DFT results

crystal; symmetry; case; method; remark; net spin moment [μB per atom]; experiment
LiPdBi2; P-3m1, No. 164; -; r²SCAN; -; 0.00; -
MoZrTi2O8; P422, No. 89; at 3 GPa; HSE06; -; 0.17; -
Ti4Cu2N; Fd-3m; -; r²SCAN; -; 0.33; -
Fr2GdAgCl6; Fm-3m, No. 225; -; r²SCAN+rVV10; -; 0.70; -
EuTiO3; Pm-3m; -; r²SCAN+rVV10; in its own antiferromagnetic order; 0.00; EuTiO3 (I4/mcm): saturation moment per atom 1.386 μB (powder, in a saturating field, 1.3 K, saturation magnetisation above 1.4 T)
TiVBr6; P-31m, No. 162; using the HfVBr6 cell parameters; HSE06+D3(BJ); -; 0.00; -
CaCe2S2F4; I4/mmm; -; r²SCAN; -; 0.22; -
Sc2Co3Ni5; R3m, No. 160; -; r²SCAN; the magnetic order is undecided; 0.63; -
FeGa2Al6; P-62m; spins 120° spiral; PBEsol; -; 0.00; -
Rb2FeH4; I4/mmm, No. 139; -; r²SCAN; -; 0.29; -
Sc4Zn2InGa; R-3m, No. 166; -; r²SCAN; -; 0.00; -
K2Na7Ti3AlAs8; C2; -; PBEsol; -; 0.00; -
MnTe5F; P-1, No. 2; -; r²SCAN+rVV10; -; 0.59; -
Ni6PdCo; P4/mmm, No. 123; -; WC; -; 0.75; -
AuTaO4; Cmmm, No. 65; -; r²SCAN; -; 0.00; -
Mg4ZrPd15; P4/mmm, No. 123; -; r²SCAN; -; 0.00; -